Calculated properties

With r2SCAN shifted to the HSE06 gap, we obtain for NpAcErO6 [P-31c] a static refractive index n(0) of 1.97, a high-frequency relative permittivity of 3.87, a real part of the complex refractive index at 589 nm of 2.01, a Δn (long-wavelength limit) of 0.107, a Δn(589 nm) of 0.116 and an Abbe value of 31.
With vdW-DF3-opt2, we obtain for rock salt SnTe [Fm-3m] a bulk modulus K of 44 GPa. As measured, it has a bulk modulus of 45.7 GPa (cubic, single crystal, 80 K, from single-crystal elastic constants).
With MACE-MPA-0 (machine-learned potential), we obtain for In3AlSb4 [Pm] a min. optical phonon freq. at Γ (imag. as negative) of 33.80 cm⁻¹.
With DD-r2SCANH, we obtain for MgRbCl3 [Pm-3m] (biaxial ε_∥ = +1%, (110) plane) a calculated smallest direct gap of 8.195 eV.
With r2SCAN+D3(BJ), we obtain for rutile GeO2 [P42/mnm] (+4.5% shear strain between [001] and [110]) a min. optical phonon freq. at Γ (imag. as negative) of 162.2 cm⁻¹, an ε_∞ (isotropic average) of 3.991 and a long-wavelength refractive index n_∞ averaged over polarisation directions of 1.998. Experimentally, unstrained GeO2 (P42/mnm) has an electronic permittivity of 4.1 (in the basal plane). Experimentally, unstrained GeO2 (tetragonal, rutile, P42/mnm) has a refractive index of 2.05.
With HSE, we obtain for C15 Ni2La a calculated band gap of 0.0 eV. Experimentally, Ni2La (phase not stated) has a band gap of 0 eV (a metal, no gap).
Calculations on In3N2As [Cm] with vdW-DF2 yield an electronic density of states near the Fermi level (within about 0.4 eV) of 0.087 states/eV per atom.
Calculations on Al3Cu2CoTaScLi [Pm] (biaxial ε_∥ = +0.8%, (001) plane) with GGA-PBEsol yield a V/N of 15 Å³/atom.
With HSE06+BSE, we obtain for MgBa3O4 [Pmmm] a n(589 nm) with excitonic effects of 2.138.
Calculations on Si vacancy in Ba3Si2As4 [C2/c] with r2SCAN+rVV10 with HSE06 band edges (remark: further charges may be stable) yield a transition level ε(+2/0) measured from the VBM of 0.88 eV and a transition level ε(+2/0) measured down from the CBM of 0.45 eV.
With r2SCAN+U, we obtain for MgNiW2O8 [P1] a modulus of the Ni atomic spin moment with SO coupling of 1.71 Bohr magnetons.
Calculations on tetragonal perovskite SnSrO3 with PBEsol+U+D3(BJ)-ATM yield a static ε_r of 19. In the lab, SnSrO3 (Pnma) shows a static permittivity of 12 (ceramic).
With HISS, we obtain for a neutral vacancy on the Ni sublattice (V(Ni)) (4-fold site) in IrNi3Y2Ge4 [P-4m2] (30-atom supercell) an electronic density of states near the Fermi level (within about 0.4 eV) of 0.307 states/eV per atom.
With HSE, we obtain for PbCuTm [P63mc] an intrinsic Seebeck coefficient at 300 K with DOS scattering of 4 uV/K, an intrinsic Seebeck coefficient at 600 K with DOS scattering of 9 uV/K and an intrinsic Seebeck coefficient at 900 K with DOS scattering of 13 uV/K.
Calculations on NiPS [P21/c] with HSE yield a calculated band gap of 0.0 eV.
Calculations on FrSb2Se4 [P-1] with r2SCAN+rVV10 yield a heat of formation of -0.6 eV atom⁻¹.
Calculations on LiPbNO [R3m] with GGA-PBEsol (remark: doubtful: the gap is so narrow that the bands may be crossed or inverted) yield a calculated band gap of 0.1 eV.
With r²SCAN, we obtain for Ga3Ta5 [I4/mcm] an α_V/3 at 1000 K of 7.9 ×10⁻⁶ K⁻¹ and an α_V/3 at 1300 K of 8.0 ×10⁻⁶ K⁻¹.
With r²SCAN, we obtain for LuRa2PoO6 [Fm-3m] a N(E_F) of 0.28 per eV per atom.
With r²SCAN, we obtain for Ru3GdB2 [P6/mmm] a V/N of 13 Å³/atom. Experiment gives it a volume of 13.17 Å³/atom (diffraction).
Calculations on CdIr2Sc [Fm-3m] with PET-OMat-S (machine-learned potential) yield a longitudinal acoustic velocity (polycrystalline average) of 4.058 km/s, a polycrystalline transverse sound velocity of 1.831 km/s and a Debye temperature (elastic) of 239.3 K.
Calculations on Ga2Ru2La [I4/mmm] with r²SCAN yield an intraband plasma frequency of 3.60 eV, a v_F,rms of 2.92 ×10⁵ m/s, a resistivity–mean free path product (ρλ) of 13.7 ×10⁻¹⁶ Ω m², an ω_p,min of 2.86 eV, an ω_p,max of 4.75 eV and an electrical resistivity times electron mean free path (ρ·λ) for transport along the best axis of 9.02 ×10⁻¹⁶ Ω m².
Calculations on Ni3Ru3Mo4 [P3m1] with MS0 yield an electronic density of states near the Fermi level (within about 0.2 eV) of 1.143 states/eV per atom.
Calculations on CaNiGa [Pnma] with r²SCAN yield a colour parameter L* of 77, a CIE 1976 a* coordinate of 1, a b* value of 4 and a chroma (C*_ab) of 4.